Simulation summary

Al2CuO4 (space group Fd-3m), +1% uniaxial strain along [001]
functional: TPSS
electronic density of states near the Fermi level (within about 0.4 eV): 0.435 states/eV per atom
near-EF spin polarization: -85.21 %
largest single-site spin moment (m_max): 0.652 μ_B

SnPtS (space group Pca2_1)
functional: r²SCAN
dominant Raman mode frequency: 313 cm^-1
area % of the strongest Raman peak: 29
differential Raman cross section per unit volume of the strongest line: 9200 ×10⁻⁹ per cm per sr
Raman scattering efficiency dS/dΩ summed over all modes: 32000 ×10⁻⁹ per cm per sr
average ion-clamped dielectric constant: 16.94

Fe3V2WP6O24 (space group R3)
functional: r2SCAN+U
n(P 3p) per atom summed over filled states: 1.0
band center ε_3p − E_VBM of occupied P states: -7.36 eV
n(O 2p) per atom summed over filled states: 5.1
band center ε_2p − E_VBM of occupied O states: -5.18 eV

MoW3S8 (space group P-6m2)
functional: r²SCAN
calculated direct gap Eg^dir: 1.51 eV
measured: Mo0.25W0.75S2 (alloy, P63/mmc): band gap 2.27 eV (1 layer, 300 K, scanning tunnelling spectroscopy)

Nb3Ti7 (space group Immm)
functional: r²SCAN
DOS at the Fermi level: 1.21 per eV per atom

Sc2Co3Al9 (space group Cmcm)
functional: r²SCAN
absorptive part of the interband relative permittivity at 0.5 eV: 40
absorptive part of the interband relative permittivity at 0.75 eV: 20
absorptive part of the interband relative permittivity at 1 eV: 13
absorptive part of the interband relative permittivity at 1.25 eV: 19
absorptive part of the interband relative permittivity at 1.5 eV: 20
absorptive part of the interband relative permittivity at 2 eV: 24

Ti3C2 (space group Fddd)
functional: r²SCAN
ρλ along the worst axis: 34.8 ×10⁻¹⁶ Ω m²

RbKNa2SeS (space group Imm2)
functional: r²SCAN
volume: 28.5 Å³ per atom

GaPtMg (space group I4mm)
functional: MS0
volume: 15.5 Å³ per atom

SnIn4La5 (space group P4/mmm)
functional: r²SCAN
intraband plasma frequency: 2.93 eV
Fermi-surface rms average of vF: 3.81 ×10⁵ m/s
λ × ρ0: 30.0 ×10⁻¹⁶ Ω m²
lowest plasma frequency ωp: 2.86 eV
largest intraband plasma frequency: 2.97 eV
ρλ product along the best axis: 26.7 ×10⁻¹⁶ Ω m²

LiAgPdBr6 (space group P-31c)
functional: r2SCAN+rVV10
effective mass of electrons in the (001) plane: 1.3 m_0
me* along c: 1.4 m_0

PbZrO3 (space group Pbam), interstitial Pb, in the growth that favours it most
functional: r2SCAN with HSE06 band edges
defect formation energy ΔHD,q (q = +4, EF = EV): -2.78 eV
defect formation energy ΔHD,q (q = +3, EF = EV): -0.96 eV
defect formation energy ΔHD,q (q = +1, EF = EV): 3.21 eV
defect formation energy ΔHD,q (q = -1, EF = EV): 9.00 eV
defect formation energy ΔHD,q (q = -2, EF = EV): 12.03 eV

InAu2Bi (space group Amm2)
functional: PBEsol
electronic density of states near the Fermi level (within about 0.4 eV): 0.372 states/eV per atom
relative energy E_rel (reference: Pmmn ordering): 15.75 meV per atom

PbGe5 (space group P-4m2)
functional: HISS
volume: 25.0 Å³ per atom

ZnPd3 (space group Pm-3m)
functional: PET-MAD-S 1.6 (machine-learned potential)
lowest q = 0 optical phonon frequency ν_opt (minus sign if imaginary): 135.9 cm^-1

PtBaK2O4 (space group I-4m2)
functional: OFR2
remark: doubtful: a missing or small moment may come from starting with too little spin, or none
electronic density of states near the Fermi level (within about 0.2 eV): 1.402 states/eV per atom

Cu3TeS3Cl (space group R3m)
functional: r2SCAN shifted to the HSE06 gap
RI at 589 nm (polarization ⊥ c): 3.60
RI at 589 nm (along c): 2.90

InNbB2O6 (space group Pmn21)
functional: r²SCAN
electron DOS mass mde: 0.92 m_0
effective density of states in the conduction band at 300 K: 2.2e+19 cm^-3
energy separation between the two lowest conduction bands: 0.18 eV
hole eff. mass: 2.0 m_0
DOS effective mass m*_DOS (holes): 2.1 m_0
effective density of states in the valence band at 300 K: 7.7e+19 cm^-3

Rb4InSbBr12 (space group P4/mmm)
functional: r2SCAN+rVV10
effective mass of electrons in the (001) plane: 0.47 m_0
me* along c: 0.52 m_0

MnK2Si3O8 (space group P1)
functional: r2SCAN+U
energy above hull (E_hull): 4 meV per atom
calculated density: 2.77 g/cm3

Rb3Au3Bi2 (space group R-3m)
functional: r2SCAN+rVV10
energy above hull (E_hull): 0.0 meV per atom
crystal binding energy relative to isolated atoms: 2.79 eV/atom
calculated density: 7.95 g/cm3
formation enthalpy with spin-orbit coupling: -0.375 eV/atom

Ba2LaRuO6 (space group R-3)
functional: r²SCAN
largest sphere-integrated spin magnetic moment: 1.61 μ_B
measured: Ba2LaRuO6 (P-1): ordered moment 1.96 μB (powder, for Ru, neutron diffraction)

Hg2As3Br (space group C2/c)
functional: r2SCAN+rVV10
electron DOS mass mde: 0.75 m_0
effective density of states in the conduction band at 300 K: 1.6e+19 cm^-3
energy separation between the two lowest conduction bands: 0.83 eV
hole eff. mass: 0.71 m_0
DOS effective mass m*_DOS (holes): 1.7 m_0
effective density of states in the valence band at 300 K: 5.6e+19 cm^-3

KInS2 (space group Pna21), +2% biaxial strain in the (100) plane
functional: r²SCAN
calculated band gap: 2.45 eV